DFT results

* Ti4NbC4N (R-3m): isotropic Eliashberg theory in PBEsol Tc (isotropic Migdal–Eliashberg) 1.1 K
* ordered CuGa₀.₅Al₀.₅O₂ (P3̄m1, trigonal): PBE0 calculated E_gap 3.63 eV [experiment: CuGa0.5Al0.5O2 (alloy, R-3m): band gap = 2.84 eV (optical absorption)]
* Al₃SbAs₂ (I4̄m2, tetragonal): DFT (PBEsol) average volume per atom 24.9 Å³ per atom
* NaBaAlF₆ (F4̄3m, cubic): r2SCAN meta-GGA highest zone-centre vibrational wavenumber excluding the longitudinal-optical (LO) shift 597 cm-1, wavenumber of the most intense infrared absorption band 597 cm-1, strongest IR peak intensity normalized to the sum of all IR intensities 56 %, integrated molar absorption coefficient of the strongest IR line 1224 km/mol per formula unit, volume-normalised total infrared band strength 16.86 km/mol per Å³
* α-Ti, (0001) in-plane biaxial strain of -3.6%: PET-OMAD-S (machine-learned potential) strain energy per atom 25.47 meV/atom, direction-averaged in-plane stress σip (positive for tension) -6.982 GPa
* Zr(OH)₂F₂·5H₂O (P1̄, triclinic): r²SCAN+rVV10 εs 5.7
* K2NaNi3O6 (C2/m): r²SCAN+U crystal density 4.65 g cm⁻³
* CsPt2O3 (P-3m1): r²SCAN+rVV10 (remark: without LO-TO splitting) top zone-centre optical mode 573 cm-1
* GaAlAsSb (Pmm2), Cd substituting for Ga, 1 in 8: DFT (PBEsol) calculated energy gap between occupied and unoccupied states 0.000 eV
* CaAu2GaAl (P4/nmm): r2SCAN meta-GGA crystal density 8.75 g cm⁻³, formation energy ΔEcp relative to the most competing phases -6 meV/atom, cohesive energy per atom 3.73 eV/atom, DOS at EF 0.40 per eV per atom
* CaCu₂Sn (R3̄m, rhombohedral): r2SCAN meta-GGA average volume per atom 20.7 Å³ per atom
* MgCuO₃ (R3̄, rhombohedral), neutral point defect V(Mg), simulation box of 40 atoms: SCAN calculated energy gap between occupied and unoccupied states 0.000 eV
* AlB2-type TaB2 (P6/mmm), +3.6% shear strain between [1-100] and [0001]: MACE-MPA-0 (machine-learned potential) strain energy per atom 10.72 meV/atom, τ_shear 10.31 GPa
* Rb₂ZrS₃ (Cmcm, orthorhombic): r²SCAN+rVV10 calculated band gap volume deformation potential 1.78 eV, bandgap shift per unit pressure -67.4 meV per GPa, calculated hydrostatic deformation potential of the lowest direct gap (dE_g^dir/dlnV) 1.78 eV
* half-Heusler NbRuSb: r2SCAN meta-GGA average volume per atom 19.5 Å³ per atom
* rock-salt PbSe (Fm3̄m, cubic): DFT (PBE) bulk modulus K 47 GPa [experiment: bulk modulus = 54 GPa (cubic, from single-crystal elastic constants)]